Calculated properties

r2SCAN+rVV10 run on monoclinic LiCaAcSe3 in No. 11 finished: formation energy = -2.09 eV/atom
BLYP run on tetragonal Rb4KAgTe2H2 in No. 139 finished: atomic volume = 35.0 Å³/atom
r2SCAN with HSE06 band edges run on tetragonal Ca2SiB2O7 in No. 113, F-for-O substitution, Wyckoff site 4e at 0.36, 0.86, 0.75, growth conditions giving the lowest defect formation energy finished: defect formation energy with E_F halfway between the VBM and CBM = 0.70 eV
r2SCAN+rVV10 with HSE06 band edges run on monoclinic Ba6Te3SeS2 in No. 12, N-for-Se substitution finished: zero-phonon line for hole capture in charge state -1 = 1.31 eV, lattice reorganization energy λ (h⁺ capture, initial q = -1) = 0.58 eV, mean phonon energy E_ph for capture of a hole by the -1 charge state = 15 meV, lower bound to the Huang-Rhys S factor for hole capture at a centre in charge state -1 = 39.2, classical nonradiative hole-trapping barrier (defect charge -1 before capture) = 0.23 eV, PL band maximum ħω_max for radiative capture of a VBM hole in charge state -1 = 0.73 eV
r2SCAN with spin–orbit coupling run on La2MgSnO6 in P21/c, electrons finished: Seebeck coefficient α for a doping density of 1e+18/cm³ at 900 K = -603 uV/K, Seebeck coefficient α for a doping density of 1e+19/cm³ at 900 K = -405 uV/K, Seebeck coefficient α for a doping density of 1e+20/cm³ at 900 K = -217 uV/K, Seebeck coefficient α for a doping density of 1e+21/cm³ at 900 K = -73 uV/K
r2SCAN+rVV10 run on monoclinic C14H12FeN2O6 in No. 15 finished: V_zz(N) = -7.51 ×10²¹ V/m², N quadrupolar asymmetry parameter η_Q = 0.22, modulus of the nitrogen nuclear quadrupole coupling e²Qq/h = 3.71 MHz, maximum nitrogen nuclear quadrupole resonance (NQR) frequency = 2.99 MHz, V_zz(Fe) = 16.4 ×10²¹ V/m², Fe quadrupolar asymmetry parameter η_Q = 0.14
HSE06 run on orthorhombic InI2(001) surface in No. 52, 11.0 Å thick finished: mean NN distance = 2.845 angstrom, z_max − z_min of the slab's atomic positions = 10.32 angstrom, shortest interatomic distance d_min = 2.727 angstrom
r2SCAN run on monoclinic Na4LiBiO5 in No. 12 finished: V_zz(Li) = 0.42 ×10²¹ V/m², Li quadrupolar asymmetry parameter η_Q = 0.49, modulus of the lithium nuclear quadrupole coupling e²Qq/h = 0.410 MHz, maximum lithium nuclear quadrupole resonance (NQR) frequency = 0.213 MHz, V_zz(Bi) = 51.2 ×10²¹ V/m², Bi quadrupolar asymmetry parameter η_Q = 0.12
r2SCAN run on cubic BeO in No. 216 finished: crystal density = 3.02 g cm⁻³, energy above the lowest-energy combination of other phases = 7 meV per atom, cohesive energy per atom = 6.27 eV/atom; vs experimental value: BeO (P63mc): cohesive energy 1170 kJ/mol, or 6.063 eV per atom (enthalpy of atomization); BeO (α, P63mc): density 3.01 g/cm³
r2SCAN run on Ti5CrSb2 in I4/mcm finished: Ti 3d orbital occupancy per atom = 3.0, normalized first moment of the occupied Ti 3d projected density of states about E_F = -1.46 eV, Cr 3d orbital occupancy per atom = 5.1, normalized first moment of the occupied Cr 3d projected density of states about E_F = -1.98 eV, Sb 5s orbital occupancy per atom = 1.5, normalized first moment of the occupied Sb 5s projected density of states about E_F = -10.43 eV
r2SCAN run on NaSi2N3 in Cmc21 finished: Na-projected ⟨ω_ph⟩ = 221 cm^-1, Si-projected ⟨ω_ph⟩ = 537 cm^-1, N-projected ⟨ω_ph⟩ = 643 cm^-1
r2SCAN run on orthorhombic SrAu2In5 in No. 71 finished: Sr-4d N(E_F) per eV per Sr atom = 0.26, Au-5d N(E_F) per eV per Au atom = 0.079, In-5s N(E_F) per eV per In atom = 0.11, In-5p N(E_F) per eV per In atom = 0.29
r2SCAN+rVV10 run on rhombohedral RbK2SbCl6 in No. 146, 121Sb Mössbauer spectrum finished: Sb Mössbauer shift δ (w.r.t. InSb) = -10.53 mm/s, quadrupole coupling eQV_zz at the Sb site = 0.69 mm/s, V_zz(Sb) = -1.58 ×10²¹ V/m², Sb quadrupolar asymmetry parameter η_Q = 0.00
r2SCAN run on monoclinic In6Al2P5Sb3 in No. 6 finished: lattice constant a = 7.390 angstrom, b-axis length = 4.268 angstrom, lattice constant c = 14.22 angstrom
r2SCAN run on amorphous Si80Sr20 oxide (remark: a learned potential made the glass) finished: form. energy = -3.000 eV/atom
r2SCAN run on K3MnRh3S8 in R-3m finished: distance to the convex hull = 9 meV per atom, cohesive energy per atom = 3.98 eV/atom, crystal density = 3.87 g cm⁻³
r2SCAN run on hexagonal Cs3Rh2F9 in No. 194 finished: Cs 5p orbital occupancy per atom = 6.0, barycentre of the filled part of the Cs 5p band referenced to the valence band edge E_v = -6.81 eV, Rh 4d orbital occupancy per atom = 7.1, barycentre of the filled part of the Rh 4d band referenced to the valence band edge E_v = -2.18 eV, F 2p orbital occupancy per atom = 5.6, barycentre of the filled part of the F 2p band referenced to the valence band edge E_v = -4.26 eV
r2SCAN run on AlB2-type GdB2 finished: mean Gd Bader volume = 15.4 Å³, mean B Bader volume = 11.0 Å³
DD-RSH-CAM run on monoclinic CsSm(CO3)2 in No. 15, H interstitial (remark: 4f levels left out) finished: (+/−) thermodynamic transition level above the valence band edge = 5.73 eV, (+/−) thermodynamic transition level below the conduction band edge = 3.07 eV
r2SCAN run on tetragonal LaIrPdSn2 in No. 129 finished: lightness in the CIE L*a*b* color space = 72, a* coordinate in CIELAB color space = 3, b* (CIELAB color) = 5, chroma in the CIE L*a*b* colour space = 6
HSE06 with spin–orbit coupling run on monoclinic C7H6CuIN4 in No. 5, holes (remark: The holes are so heavy that they may hop rather than move in bands, which the calculation assumes) finished: Seebeck coefficient α for a doping density of 1e+18/cm³ at 900 K = 767 uV/K, Seebeck coefficient α for a doping density of 1e+19/cm³ at 900 K = 568 uV/K, Seebeck coefficient α for a doping density of 1e+20/cm³ at 900 K = 370 uV/K, Seebeck coefficient α for a doping density of 1e+21/cm³ at 900 K = 172 uV/K
r2SCAN run on orthorhombic NaAgPdSe2 in No. 36 finished: calculated smallest valence-to-conduction band separation at the same k-point = 0.81 eV
r2SCAN run on cubic Lu2O3 finished: κ_L along the highest-κ direction at room temperature (r2SCAN, BTE) = 13.79 W/(m K), r2SCAN isotope effect P = (κ_pure − κ_nat)/κ_nat on the lattice thermal conductivity at room temperature = 0.4 %
r2SCAN run on β-LiErO2 finished: elastic constant C11 = 159 GPa, elastic constant C12 = 88.9 GPa, elastic constant C13 = 83.9 GPa, elastic constant C22 = 230 GPa, elastic constant C23 = 108 GPa, elastic constant C33 = 209 GPa
HSE06 run on a-Hf–O (33.3 at.% Hf and 66.7 at.% O), Se-for-O substitution, site-averaged (remark: this method failed its lab check; a learned potential made the glass) finished: Hubbard correlation energy U_eff of the center with charge +1 = -1.19 eV, Hubbard correlation energy U_eff of the center with charge 0 = 3.18 eV
PBEsol run on tetragonal Mg3BN3 in No. 123, +0.8% (001) biaxial strain finished: atomic volume = 10.8 Å³/atom; vs experimental value: unstrained Mg3BN3 (P63/mmc): volume 12.46 Å³/atom (diffraction)
r2SCAN+U run on monoclinic Cs2InPu3O12 in No. 12 finished: mean Cs Bader volume = 40.2 Å³, mean In Bader volume = 11.6 Å³, mean Pu Bader volume = 13.8 Å³, mean O Bader volume = 16.2 Å³
r2SCAN run on orthorhombic Mg2Ag3Ga3 in No. 47 finished: density of electronic states at ε_F = 0.29 per eV per atom
r2SCAN run on hexagonal LuAgPb(0001) surface in No. 189, top layer Ag3Pb2, then Lu3Pb finished: work function Φ = 4.59 eV
HSE06 with spin–orbit coupling run on ZnScF5 in C2/c, holes finished: Seebeck coefficient α for a doping density of 1e+18/cm³ at 900 K = 791 uV/K, Seebeck coefficient α for a doping density of 1e+19/cm³ at 900 K = 593 uV/K, Seebeck coefficient α for a doping density of 1e+20/cm³ at 900 K = 395 uV/K, Seebeck coefficient α for a doping density of 1e+21/cm³ at 900 K = 199 uV/K
r2SCAN run on tetragonal MgPd5In2 in No. 139 finished: modulus of the indium nuclear quadrupole coupling e²Qq/h = 32.9 MHz, maximum indium nuclear quadrupole resonance (NQR) frequency = 5.48 MHz
HSE06 run on monoclinic Na2CrH2F8 in No. 12 finished: calculated E_gap = 3.40 eV